Calculated properties

- MgZn5O6 (C222, No. 21), -0.8% biaxial strain parallel to (010): PET-OMAD-S (machine-learned potential) cell volume per atom 11.8 Å³ per atom
- ordered FrBr0.8I0.2 (Immm, No. 71), (100) facet, film thickness 10.5 Å: DFT-r2SCAN theoretical energy gap 3.84 eV
- Ti4Fe (I4/m, No. 87), +1.6% biaxial strain parallel to (001): DFT-HSE06 wavenumber of the lowest-lying optical phonon at the Brillouin zone centre (negative if imaginary) -48.71 cm^-1
- GaTi3N2 (P63/mmc, No. 194), (0001) facet, outermost layer Ga, subsurface Ti and, on the other side, outermost layer Ti, subsurface N: DFT-r2SCAN mean specific surface energy 2.48 J m⁻², average isotropic surface stress (positive = tensile) 1.3 N/m
- kesterite Ag2ZnGeSe4, V_Zn center: r2SCAN with HSE06 band edges (remark: further charges may be stable) (0/2-) defect level above the top of the valence band 0.31 eV, (0/2-) defect level below the bottom of the conduction band 0.95 eV
- NiP2O7 (C2): r2SCAN+U conduction-band density-of-states effective mass 22 m_e, 300 K effective density of conduction-band states N_C 2.6e+21 cm⁻³, energy separation to the next conduction band of the same spin 0.03 eV, m_h 5.4 m_e, m_h* (DOS) 6.6 m_e, N_v at 300 K 4.2e+20 cm⁻³
- Rb2NiO2 (I4/mmm, No. 139): r2SCAN+U average atomic basin volume of rubidium from Bader analysis 27.0 Å³, average atomic basin volume of nickel from Bader analysis 21.9 Å³, average atomic basin volume of oxygen from Bader analysis 18.5 Å³
- AgPdTe (P4/nmm, No. 129): DFT-r2SCAN DOS at the Fermi level (SOC included) 0.48 per eV per atom
- BaNbO2N (P4/mmm, No. 123): DFT-HSE06 theoretical energy gap 1.05 eV [expt.: BaNbO2N (Pm-3m): band gap = 2.0 eV (powder, diffuse reflectance)]
- K4FeP2S8 (P-1, No. 2): r2SCAN+rVV10 shifted to the HSE06 gap zero-frequency electronic refractive index 1.99, ε_∞ 3.96, 589 nm refractive index 2.05, double refraction at long wavelengths 0.190, Δn at 589 nm 0.222, V-number 22
- CoF3 (C2/c, No. 15), (31-1) facet, outermost layer 2 F, subsurface F: r2SCAN+U filled surface-state position with respect to the VB maximum 0.59 eV, mean tensile surface stress (τ_11 + τ_22)/2 -0.1 N/m
- Ba2PdAuP2 (P-6m2), at 6 GPa: rev-vdW-DF2 wavenumber of the lowest-lying optical phonon at the Brillouin zone centre (negative if imaginary) 74.04 cm^-1
- orthorhombic CaNb2O4(100)/cubic BaSnO3(100) interface: r2SCAN+rVV10 work per unit area to separate the interface into two free surfaces 2.07 J m⁻², closest atomic contact across the interface 2.05 angstrom, potential step due to the interface dipole -0.593 eV
- Y3Cu9Zn2 (Immm, No. 71): DFT-r2SCAN interband contribution to ε_2 at 0.5 eV 115, interband contribution to ε_2 at 0.75 eV 64, interband contribution to ε_2 at 1 eV 44, interband contribution to ε_2 at 1.25 eV 30, interband contribution to ε_2 at 1.5 eV 20, interband contribution to ε_2 at 2 eV 13
- PtAgAu (C2/m, No. 12): DFT-r2SCAN unscreened Drude plasma frequency ħω_p 5.68 eV, lowest principal unscreened plasma frequency 5.09 eV, lowest volume plasmon energy E_p 22.92 eV, quasi-static Q_LSPR (−ε_1/ε_2) at 633 nm 0.31, solar absorptance of an opaque sample 35 %, fraction of daylight transmitted by a 10-nm-thick film 22 %
- RhSb2 (Pnnm, No. 58): DFT-r2SCAN mean interband ε″ (800–2500 nm) 9.3
- Pb2MgSSe2 (I4mm, No. 107): PET-OMAD-S (machine-learned potential) stiffness matrix element C44 5.01 GPa, isotropic Poisson ratio (VRH) 0.338
- stannite Ag2ZnSnS4, V_S× center, S-rich regime: DFT-r2SCAN E_f 1.54 eV
- Hf3CSb (Cmcm, No. 63): DFT-HSE06 (remark: doubtful: it includes the strain energy of another functional's geometry) ΔE_f -0.82 eV per atom
- Cs2RbMgF6 (Fm-3m, No. 225): DFT-r2SCAN total magnetic moment per atom 0.00 μB per atom
- YAG (Y3Al5O12), Mo_Y center: DD-RSH-CAM acceptor ionization energy (0/-) 6.48 eV, (0/-) defect level below the bottom of the conduction band 1.67 eV
- ordered Sn0.5Ge0.25Si0.25 (P3m1, No. 156), +0.75% biaxial strain parallel to (11-20): mBEEF density of states N(E) averaged over approximately E_F ± 0.2 eV 0.202 states/eV per atom, mean Fermi velocity ⟨v_F⟩ 4.240 10⁵ m/s, strain-induced change in total energy 0.937 meV per atom, average in-plane stress (tensile positive) 0.851 GPa
- V2MoF8 (C2/m, No. 12), at a temperature of 600 K: r2SCAN+U lattice thermal conductivity along the a axis 2.7 W m⁻¹ K⁻¹, b-axis lattice thermal conductivity 3.6 W m⁻¹ K⁻¹, lattice thermal conductivity along the c axis 2.4 W m⁻¹ K⁻¹
- Pt2CuGe4 (R-3m, No. 166): DFT-r2SCAN ⟨q_Bader⟩(Pt) -0.96 e, ⟨q_Bader⟩(Cu) 0.11 e, ⟨q_Bader⟩(Ge) 0.45 e
- LaNiSi (I41md, No. 109), cell parameters taken from SmNiSi: DFT-PBEsol density of states N(E) averaged over approximately E_F ± 0.2 eV 0.731 states/eV per atom
- Ba2Al2Sn5 (P4/mmm): DFT-r2SCAN Ba 5d PDOS at E_F (states/eV/Ba atom) 0.34, Al 3p PDOS at E_F (states/eV/Al atom) 0.27, Sn 5s PDOS at E_F (states/eV/Sn atom) 0.073, Sn 5p PDOS at E_F (states/eV/Sn atom) 0.43
- CdYAsSe (R3m, No. 160): vdW-DF-cx ΔE_f -0.74 eV per atom
- chalcopyrite-type ZnGeP2, (110) facet, outermost layer ZnGeP2, subsurface ZnGeP2: DFT-r2SCAN empty surface state depth below E_C 0.67 eV, mean tensile surface stress (τ_11 + τ_22)/2 0.7 N/m
- RbW2MoO8 (P-3m1, No. 164): r2SCAN+U shifted to the HSE06 gap refractive index at 589 nm (E ⊥ c) 2.04, refractive index for 589 nm light polarised parallel to the c-axis 2.01
- Ho3Al5O12 (Ia-3d): r2SCAN shifted to the HSE06 gap (remark: 4f levels left out) zero-frequency electronic refractive index 1.79, ε_∞ 3.21, 589 nm refractive index 1.81, V-number 66, energy at which direct absorption first reaches 1 per micrometre 6.93 eV, theoretical onset energy in excess of the band gap E_g 0.58 eV [expt.: refractive index = 1.863 (garnet, single crystal, at 589 nm)]
- CrMoO4 (R3m, No. 160), 1/1 superlattice: rev-vdW-DF2 density of states N(E) averaged over approximately E_F ± 0.4 eV 0.137 states/eV per atom
- KAg2 (P63/mmc, No. 194): DFT-r2SCAN average atomic basin volume of potassium from Bader analysis 19.9 Å³, average atomic basin volume of silver from Bader analysis 26.2 Å³